DFT results

With r2SCAN+rVV10, we obtain for TiAsTe4 (space group C2/m) a mean interband ε2 from 800 to 2500 nm of 26.
Calculations on ZnVF5 (space group P21/c) with r2SCAN+SOC yield a magnetic anisotropy constant of 0.027 MJ/m³, a magnetic anisotropy energy of 0.015 meV per magnetic atom and a spin magnetisation of 0.27 T.
With HSE, we obtain for YLuCr2O8 (space group I-4m2) (spins ferromagnetic) a magnetic moment of 0.17 μB per atom.
With r2SCAN+rVV10 shifted to the HSE06 gap, we obtain for NaNbCl6 (sodium hexachloroniobate) (space group P2_1/c) a refractive index at 589 nm (at 30° from c) of 2.10, a refractive index at 589 nm (at 31° from a) of 2.15 and a refractive index at 589 nm (along b) of 2.16.
With r2SCAN+SOC, we obtain for conduction electrons in Ca3BO3As (space group P6_3/mmc) a Seebeck coefficient at 900 K (doping 1e+18 per cm³) of -746 μV/K, a Seebeck coefficient at 900 K (doping 1e+19 per cm³) of -548 μV/K, a Seebeck coefficient at 900 K (doping 1e+20 per cm³) of -353 μV/K and a Seebeck coefficient at 900 K (doping 1e+21 per cm³) of -174 μV/K.
With r²SCAN, we obtain for CaRhBi2 intermetallic (space group P4/nmm) a density of 9.02 g/cm³, an energy above competing phases of 30 meV/atom, a cohesive energy of 3.56 eV/atom and a states at Fermi level of 0.50 per eV per atom.
With r²SCAN, we obtain for L12 Rh3Sc a plasma energy of 6.0 eV, a root mean square Fermi speed of 0.46 ×10⁶ m/s, a states of both spins at Fermi level of 0.94 per eV per atom, an electron phonon coupling lambda of 0.44, a transport electron phonon coupling of 0.49 and a phonon energy below which half of the transport coupling lies of 18 meV.
Calculations on Ga2GeO5 (space group I4_1/amd) with r²SCAN yield a volume of 11.6 Å³ per atom.
Calculations on LuScO3 (lutetium scandate) (space group P6_3cm) with r²SCAN (remark: signs depend on the cell's orientation) yield a piezoelectric strain coefficient (d15) of 0.1 pC/N, a piezoelectric strain coefficient (d31) of 0.5 pC/N and a piezoelectric strain coefficient (d33) of -2.5 pC/N.
With r²SCAN, we obtain for TiAg2TeO6 (space group R3) a hole mass (in the ab plane) of 4.8 m_e and a hole mass (along c) of 1.8 m_e.
Measurements on SnSe2 (P-3m1) find a volume of 25.73 Å³/atom (diffraction). Calculations on SnSe2 (space group P21) with DFT-LDA yield a volume of 29.8 Å³ per atom.
Calculations on the cobalt zirconium nitride CoZr4N5 (space group I4/m) (spins ferromagnetic) with r²SCAN yield a calculated band gap of 0.00 eV.